Calculated properties

Al1 Ga2 N3 (Cm, No. 8), ordering with Cm symmetry, 39% of pairs unlike; HSE06@PBE; calculated E_gap: 3.9 eV [measured: Al1 Ga2 N3 (alloy, P63mc): band gap 4.09 eV (film, photoluminescence peak)]
C5 Mo1 Si2 Ti2 (P3m1, No. 156); vdW-DF3-opt1; ΔEf: 0.0 eV atom⁻¹
Sr2MgIr3Sn4 (P-4m2); DFT-r2SCAN; volume-normalized absorption cross section of a small nanosphere in water (400–700 nm): 28 μm²/μm³; volume-normalized absorption cross section of a small nanosphere in water (700–1350 nm): 6.3 μm²/μm³
Ga3 Ir4 Mn1 (I4/mmm, No. 139); DFT-r2SCAN; calculated E_gap with SO coupling: 0.00 eV
Ga1 In5 S6 (P21/m, No. 11); DFT-r2SCAN; calculated slope of the minimum direct gap vs. ln(V/V0): 0.78 eV; bulk modulus (K): 26.5 GPa
Se3 Si1 Y1 (P21/c, No. 14), missing Si atom, at the defect's most favorable μ limit; r²SCAN with HSE06 band edges (remark: further charges may be stable); defect formation enthalpy with the Fermi energy at midgap: 1.51 eV
BaSrCu2Se2F2 (P4mm), V on Cu's site, in the growth that favours it most; r²SCAN with HSE06 band edges; ΔEf(q = +1) with the Fermi energy at the VBM: 1.73 eV; ΔEf(q = 0) with the Fermi energy at the VBM: 3.30 eV; ΔEf(q = -1) with the Fermi energy at the VBM: 5.24 eV; ΔEf(q = -2) with the Fermi energy at the VBM: 7.78 eV
Ir1 Mg1 Pt1 Ti1 (F-43m, No. 216); PET-OMat-S (machine-learned potential); softest optical mode frequency at q = 0 (negative if unstable): 104.7 cm-1
As2 Mg6 Mn1 (P3, No. 143); MACE-MPA-0 (machine-learned potential); volume: 21 A^3/atom
C15 TaV2 (Fd-3m); DFT-r2SCAN; shortest V–V bond length: 2.51 Å; nearest-neighbour Ta–V distance: 2.94 Å
Sc4NiRh2Ag (R-3m); DFT-r2SCAN; unscreened Drude plasma frequency ħω_p: 4.93 eV; ħω of the lowest plasmon: 12.40 eV; localised surface plasmon Q factor (−ε1/ε2) for 633 nm light: 0.44; αs (opaque sample): 40 %; T_lum (film thickness 10 nm): 51 %; spectral extent of optical hyperbolicity: 0.00 eV
(100)-oriented C11H18CdO10 surface (P-1, No. 2), outermost layer O, subsurface H (out of CH2O), O, CH (out of CH2O), HO (out of CH2O), CHO (out of CH2O) and H, from the bulk band edges; DFT-HSE06; valence band maximum below the vacuum level: 6.4 eV
Dy2 O1 S2 (P21/c, No. 14), Mg substitutional on Dy, 4e site at (0.08, 0.14, 0.32), most favorable growth conditions for the defect; r²SCAN with HSE06 band edges (remark: further charges may be stable); defect formation enthalpy with the Fermi energy at midgap: 0.51 eV
C16H16N2O4Zn (P2/c, No. 13); r²SCAN+rVV10 shifted to the HSE06 gap; principal refractive index at 589 nm (47° from a): 1.74; n(589 nm) at 22° from c: 1.76; refractive index at 589 nm for light polarized along b: 1.84
Ir1 Si1 Y1 (Pnma, No. 62), Ir 4f7/2 core level; DFT-HSE06; Fermi-level-referenced binding energy (BE): 59.56 eV
amorphous Hf0.8Zr0.2O1.22N0.52 on GaN; r²SCAN with hybrid band edges (remark: a learned potential made the glass; this method failed a lab check: barrier for electrons); CBO (Hf0.8Zr0.2O1.22N0.52 − GaN): 0.976 eV
La7AuBr12 (P-1); r²SCAN+rVV10; ΔEf: -1.9 eV atom⁻¹
(10-17)-oriented Ag1 La1 S1 Te1 surface (R-3m, No. 166), outermost layer Ag, subsurface La, from the bulk band edges; r²SCAN+rVV10; valence band maximum below the vacuum level: 4.7 eV
CsCl-type HoHg(100)/rock-salt MgO(100) junction; r²SCAN+rVV10 (remark: this method failed a lab check: work of separation); work of interfacial separation: 0.815 J/m2
BaGa2SiO6 (C2/c); DFT-r2SCAN; per-atom electron population of the occupied Ba(5p) states: 5.9; occupied Ba 5p band center relative to the valence band maximum: -9.91 eV; per-atom electron population of the occupied Ga(4s) states: 0.5; occupied Ga 4s band center relative to the valence band maximum: -5.72 eV; per-atom electron population of the occupied Ga(4p) states: 0.8; occupied Ga 4p band center relative to the valence band maximum: -3.23 eV
Ba2 Ir1 Pd3 Sn4 (P-4m2, No. 115); DFT-r2SCAN; calculated E_gap with SO coupling: 0.00 eV
Ag1 Cs2 S4 Ta1 (Fddd, No. 70); r²SCAN+rVV10; Cs RMS displacement per axis at 298 K: 0.182 Å; Ag RMS displacement per axis at 298 K: 0.182 Å; Ta RMS displacement per axis at 298 K: 0.125 Å; S RMS displacement per axis at 298 K: 0.157 Å
Co2 V1 Zr2 (Immm, No. 71); DFT-r2SCAN; volume-normalized absorption cross section of a small nanosphere in water (400–700 nm): 12 μm²/μm³; volume-normalized absorption cross section of a small nanosphere in water (700–1350 nm): 3.8 μm²/μm³
Pm-3m LaMg(100) on Fm-3m CaTe(100); r²SCAN+rVV10 with HSE06 band edges (remark: this method failed a lab check: a barrier's change between two metals on one substrate); ΦBn: 0.09 eV; ΦBp: 1.93 eV
Sc4HfCu5 (P4/mmm); DFT-r2SCAN; volume-normalized absorption cross section of a small nanosphere in water (400–700 nm): 25 μm²/μm³; volume-normalized absorption cross section of a small nanosphere in water (700–1350 nm): 8.8 μm²/μm³
(110)-oriented cubic cesium sodium iron chloride surface, film 7.3 angstroms in thickness; DFT-PBEsol; largest local magnetic moment (spin contribution): 3.833 μB
Bi4SnTe7 (P-3m1), holes; HSE06+SOC; thermopower at 900 K for a doping level of 1e+20 cm⁻³: 82 uV/K; thermopower at 900 K for a doping level of 1e+21 cm⁻³: 72 uV/K
Ga2 Ir1 Sc5 (I4/mcm, No. 140), Mössbauer hyperfine parameters of 193Ir; DFT-r2SCAN; Ir isomer shift δ (vs. Ir metal): 1.90 mm/s
PbCdZn6Se8 (P-42m); DFT-PBEsol; softest optical mode frequency at q = 0 (negative if unstable): 25.27 cm-1
As1 Cd2 Pb4 Sn2 Te7 (Cm, No. 8), long dopant–dopant distance; DFT (LDA); E_int of the pair (< 0 for attraction): -0.026 eV
Bi2Te3-type In2Te3 (R-3m), -2.4% uniaxial strain along [0001]; rVV10; softest optical mode frequency at q = 0 (negative if unstable): 23.26 cm-1
Au2InBi2 (P63/mmc); r²SCAN+rVV10; volume-normalized absorption cross section of a small nanosphere in water (400–700 nm): 14 μm²/μm³; volume-normalized absorption cross section of a small nanosphere in water (700–1350 nm): 3.1 μm²/μm³